Computed values

r²SCAN+U fit to orders, Monte Carlo run on KMnF6 in C2/m finished: Curie temperature by the fit to orders = 28 K
DFT (r2SCAN) run on RbSb2O3I in R3m finished: theoretical band gap = 3.0 eV
DFT (PBEsol) run on CaRu2P2 in I4/mmm finished: resistivity at 300 K = 16 μΩ cm
DFT (PBEsol) run on Mo6Be2C7 in R3m finished: mean linear thermal expansion at 300 K in the full quasi-harmonic approximation by PBEsol = 4.3 10⁻⁶/K, share of the other modes' expansion at 300 K that stiffening modes cancel, by PBEsol = 0.0 %
DFT (r2SCAN) run on YC6 in Pm-3m finished: mean distance to the nearest neighbour = 1.536 Å, lattice constant a = 4.058 Å
r²SCAN+U run on Sr2VMoO6 in I4/m finished: density = 5.72 g/cm³, energy above competing phases = 7 meV/atom
DFT (PBEsol) run on Ba3Pb3V4S16 in C2/m finished: lattice constant a = 17.43 Å, lattice constant b = 6.580 Å, lattice constant c = 11.75 Å, density = 4.488 g/cm³, mean distance to the nearest neighbour = 2.321 Å, β of the conventional cell = 106.0 °
r²SCAN+rVV10 run on Cs2Ag3F6 in C2/m (remark: the magnetic order is undecided) finished: net magnetic moment = 0.1 μB per atom
DFT (r2SCAN) run on LaCd3 in Fm-3m finished: density = 7.90 g/cm³, energy above competing phases = 19 meV/atom, cohesive energy = 2.14 eV/atom, states at Fermi level = 0.38 per eV per atom
DFT-LDA run on InGaAlAs3 (11-20) in P3m1, 4.1 Å film finished: theoretical band gap = 1.7 eV
DFT (r2SCAN) run on KLi2BAs2 in I4/mmm finished: density = 2.64 g/cm³, energy above competing phases = 102 meV/atom, cohesive energy = 3.17 eV/atom
DFT (r2SCAN) run on AlB2-type HfB2 in P6/mmm finished: width of the hyperbolic range of photon energy = 0.00 eV, chroma C* = 2, lightness L* = 77, redness a* = 1, yellowness b* = 0.00, least plasma energy over polarisations = 4.67 eV
r²SCAN+rVV10 run on CsKTlAsS3 in P1 finished: density = 4.32 g/cm³, energy above competing phases = 32 meV/atom, cohesive energy = 3.21 eV/atom
r²SCAN run on SnS-based alloy (SnSe fraction: 10%, dopant: Na, doping level: 10^17.8/cm³, growth temp.: 400 °C, anion share: 0.85) finished: log10 of the holes per cm³ = 19.67, supersaturation = -0.483 eV
hybrid DFT (HSE06) run on Gd2OSe2 in Pnma finished: theoretical least direct gap = 2.45 eV
DFT (PBE) run on Fe2WMoO8 in P2, -1.6% biaxial strain in the (010) plane finished: lattice constant a = 4.618 Å, lattice constant b = 5.813 Å, lattice constant c = 4.900 Å, density = 6.558 g/cm³, mean distance to the nearest neighbour = 1.893 Å, shortest distance from O to its first shell of neighbours = 1.814 Å
DFT (r2SCAN) run on H30Si14C6O25 in R-3 finished: density = 1.29 g/cm³, energy above competing phases = 15 meV/atom, cohesive energy = 4.96 eV/atom
DFT (PBEsol) run on CdZnSe2 in P-4m2 finished: elastic constant C33 = 77.25 GPa, elastic constant C44 = 28.65 GPa, Poisson's ratio (Hill average) = 0.341, longitudinal speed of sound in a polycrystal = 3.931 km/s, transverse speed of sound in a polycrystal = 1.930 km/s, elastic Debye temperature = 220.2 K
DFT (PBE) run on B1 ZrN, +0.75% shear strain between [110] and [001] finished: theoretical band gap = 0.0 eV [measured: unstrained ZrN (Fm-3m): band gap 0 eV (a metal, no gap)]
r²SCAN+U+rVV10 run on MgTi2O4 in I4_1/a finished: density = 3.92 g/cm³, energy above competing phases = -8 meV/atom [measured: MgTi2O4 (spinel, Fd-3m): density 4.05 g/cm³ (pycnometry)]
DFT (r2SCAN) run on MnTi3N4 in I4/mmm finished: density = 5.60 g/cm³, cohesive energy = 6.15 eV/atom, states at Fermi level = 0.40 per eV per atom
hybrid DFT (HSE06) run on Ca2Sn3Te5 in R-3m finished: theoretical least direct gap = 0.79 eV
DFT (r2SCAN) run on AgF in P63/mmc finished: density = 7.43 g/cm³, energy above competing phases = -31 meV/atom, cohesive energy = 3.03 eV/atom [measured: AgF (Fm-3m): density 7.076 g/cm³ (293 K), cohesive energy 136 kcal/mol, or 2.95 eV per atom (six-coordinate structure)]
r²SCAN+U run on LiNiCrO4 in Imma finished: formation energy = -1.8 eV per atom
DFT (r2SCAN) run on SnSi7 in I-42m finished: theoretical smallest direct gap = 0.824 eV
DFT (r2SCAN) run on Th3NiIr2Ga3 in P-62m finished: net magnetic moment = 0.0 μB per atom
r²SCAN+U run on K2MnCl5 in I4mm finished: density = 2.22 g/cm³, energy above competing phases = 30 meV/atom
an optimally tuned hybrid with spin-orbit coupling run on rhombohedral PbZrO3 in R3c finished: theoretical band gap = 4.0 eV
DFT (r2SCAN) run on BaLaCu4O8 in I-4 finished: density = 6.20 g/cm³, energy above competing phases = 25 meV/atom, cohesive energy = 4.79 eV/atom, states at Fermi level = 0.20 per eV per atom
DFT (r2SCAN) run on Ba2Mn3FeAs4 in P4_2/mcm finished: net magnetic moment = 0.0 μB per atom
DFT (r2SCAN) run on Ti2Nb3Ge3 in Cmcm finished: volume = 16 Å³ per atom
r²SCAN+rVV10 run on La2NBr3 in Ibam finished: formation energy = -2.2 eV per atom